At the GGA-PBEsol level, BaSi2 in P6/mmm shows a cell volume per atom of 24.1 Å³ per atom. Measurements on it find a volume of 26.87 Å³/atom (diffraction).
According to r²SCAN+SOC, Pt2AgAu in P2/m has a cell volume per atom of 16.1 Å³ per atom.
According to r²SCAN, ordered PtTe0.5Se0.5 in R3m, #160 has a cell volume per atom of 21.9 Å³ per atom.
At the r²SCAN level, Al1 Mg2 Pt2 in C2/c, #15 shows a cell volume per atom of 17.6 Å³ per atom.
According to r²SCAN+rVV10, Bi1 La2 N1 in P4/nmm, #129 has a cell volume per atom of 27.5 Å³ per atom.
At the r²SCAN+rVV10 level, Cr1 Ta5 in P4/mmm, #123 shows a cell volume per atom of 16.8 Å³ per atom.
At the r²SCAN level, Ag5 Hg4 in I4/mmm, #139 shows a cell volume per atom of 19.6 Å³ per atom.
At the rev-vdW-DF2 level, Ga1 S3 Sb3 Te3 in Pm, #6 (-1% uniaxial strain along [010]) shows a cell volume per atom of 27.4 Å³ per atom.
At the r²SCAN level, HfMo2PtS8 in C2/m shows a cell volume per atom of 20.3 Å³ per atom.
At the PET-OMat-S (machine-learned potential) level, Sc2Fe4SiGeC2 in Amm2 shows a cell volume per atom of 12.5 Å³ per atom.
At the r²SCAN level, Au2 Ni1 Sr1 in R3m, #160 shows a cell volume per atom of 22.4 Å³ per atom.
According to r²SCAN+D3(BJ), CH6F6N3As in R-3m, #166 has a cell volume per atom of 9.4 Å³ per atom.
At the r²SCAN level, TiCr4Al in F-43m shows a cell volume per atom of 12.9 Å³ per atom.
At the PET-OMAD-S (machine-learned potential) level, Ba2 Ge1 Mg4 Si3 Sr2 in I4mm, #107 shows a cell volume per atom of 26.4 Å³ per atom.
At the r²SCAN level, Ca5 Ga2 P4 in Cmce, #64 shows a cell volume per atom of 27.2 Å³ per atom.
At the r²SCAN+rVV10 level, NaBr7 in P-1 shows a cell volume per atom of 31.7 Å³ per atom.